- HfTa2Os2B2 [Cmmm]: r²SCAN V/N 13.3 Å³ per atom
- Ti [P6/mmm]: GGA-PBE V/N 17.2 Å³ per atom; vs experimental value: Ti (P63/mmc): volume 17.66 Å³/atom (diffraction)
- B1 NbC, pressure: 6 GPa: RPBE V/N 11.2 Å³ per atom; vs experimental value: NbC (Fm-3m) at ambient pressure: volume 11.16 Å³/atom (diffraction)
- tetragonal Na2PbO2 (sodium lead oxide) [I4/mmm, No. 139]: GGA-PBEsol V/N 16.0 Å³ per atom